First-principles data

compound, space group, system, expt., functional, remark, result
Li₃Ce₂US₆, C2/m, -, -, r2SCAN, -, formation energy relative to the convex hull 44 meV atom⁻¹; cohesive energy (E_coh) 4.93 eV atom⁻¹; D_calc 4.54 g/cm^3; formation enthalpy with spin-orbit coupling -1.915 eV atom⁻¹
sinoite (disilicon dinitride oxide), -, boron dopant on a silicon site complexed with a nitrogen vacancy defect, -, HSE06, B_Si–v_N(+2) can rearrange into a lower defect; B_Si–v_N can rearrange into a lower defect, (2+/0) charge transition level above the VBM 0.99 eV; (2+/0) charge transition level below the CBM 5.61 eV
CrPd3Au2, Cmmm, -, -, r2SCAN, -, formation energy -0.16 eV atom⁻¹
graphite (carbon), P6₃/mmc, -, volume 8.82 Å³/atom (diffraction), GFN1-xTB (tight binding), -, volume per atom 8.5 Å³ per atom
Cs₂S₂ (dicesium disulfide), Immm, -, -, r²SCAN+rVV10, -, me*[010] 0.63 m_0; effective electron mass in the a direction 0.71 m_0; conduction-band effective mass along c 0.74 m_0
SrMg₅Pd₂, Immm, -, -, r2SCAN, -, color coordinate L* 91; a* value -2; b* (CIELAB color) 8; chroma C* 8
RhIrIn2, Fm-3m, -, -, r2SCAN, elastically unstable, D_calc 13.1 g/cm^3
ZrCoIn, Pmma, -, -, r2SCAN, -, volume per atom 17.9 Å³ per atom
InGe₆Te₈, R3̄, "2D sheet, 2 layers", -, rev-vdW-DF2, -, energy of cleavage 0.41 J/m2
Co₂NiZnN, P4/mmm, -, -, PBEsol, -, lowest q = 0 optical phonon frequency ν_opt (minus sign if imaginary) 153.1 cm⁻¹
Ti2FePtSb2, I-42d, at 300 K, -, r2SCAN, -, "κL along a 10 W m⁻¹ K⁻¹; lattice contribution to the b-axis thermal conductivity 10 W m⁻¹ K⁻¹; κL,c 9.7 W m⁻¹ K⁻¹"
AgCuIn₂Se₄, I4̄2m, -, -, r²SCAN+rVV10, -, Ag-4d N(EF) per eV per Ag atom 0.002; Cu-3d N(EF) per eV per Cu atom 0.008; In-5s N(EF) per eV per In atom 0.00; In-5p N(EF) per eV per In atom 0.00; Se-4p N(EF) per eV per Se atom 0.003
SrCoIrSi₂, I4̄m2, -, -, r2SCAN, -, volume per atom 17.3 Å³ per atom
CrMn₂Ru₅, Cm, -, -, r2SCAN, -, largest spin magnetic moment in an atom-centered sphere 3.36 Bohr magnetons
Sr₂LaCu₉, R3̄m, -, -, r2SCAN, -, number of electrons in occupied 5d states per La atom 2.5; centroid of the occupied La 5d PDOS (EF = 0) -2.61 eV; number of electrons in occupied 4f states per La atom 0.2; centroid of the occupied La 4f PDOS (EF = 0) -2.37 eV; number of electrons in occupied 3d states per Cu atom 9.8; centroid of the occupied Cu 3d PDOS (EF = 0) -3.05 eV
SnTe (tin monotelluride), Pnma, self-localized electron, -, r²SCAN+rVV10, no self-trapped carrier was found, polaron binding energy 0.00 eV
Ba₂Pt₄ZnIn₃, P4̄m2, -, -, r2SCAN, -, width of the photon-energy range with hyperbolic dispersion 0.00 eV; mean imaginary dielectric constant ε₂ due to interband transitions at wavelengths of 800 to 2500 nm 33
C₂H₇GdO₈S, P1̄, -, -, r²SCAN+rVV10 shifted to the HSE06 gap, -, long-wavelength refractive index 1.63; high-frequency dielectric constant ε∞ 2.65; refractive index at 589 nm 1.64; long-wavelength birefringence 0.061; birefringence Δn at 589 nm 0.064; Abbe value 77
CsLiHgBr₄, P2₁/m, -, -, HSE06, -, calculated direct gap Eg^dir 3.35 eV; calculated Eg (with SOC) 3.28 eV; calculated min. direct gap (incl. SOC) 3.28 eV
Ta₅SnB₂, I4/mcm, -, -, r2SCAN, -, free-carrier plasma energy without interband screening 3.21 eV; smallest principal Drude plasma energy ħω_p 3.11 eV; lowest-energy plasmon 21.01 eV; αs (opaque sample) 46 %; visible light transmittance of a 10 nm film 24 %; width of the photon-energy range with hyperbolic dispersion 0.00 eV
Be2TeSe, Pna21, (320) surface, -, r²SCAN+rVV10, -, surface energy σ 0.56 J/m2
YSF (yttrium sulfide fluoride), P6₃/mmc, (0001) surface, -, r2SCAN, -, surface energy σ 0.80 J/m2
La₂Ni₄PdSi₃, P4̄m2, -, -, r2SCAN, -, lanthanum electric field gradient (Vzz) -4.59 ×10²¹ V/m²; asymmetry parameter η of the La EFG tensor 0.50; magnitude of e²qQ/h at the La site 22.9 MHz; highest ν_NQR(La) 4.77 MHz; palladium electric field gradient (Vzz) 5.76 ×10²¹ V/m²; asymmetry parameter η of the Pd EFG tensor 0.00
Ba3CaTiWO9, P63mc, -, -, r2SCAN, -, formation energy -3.16 eV atom⁻¹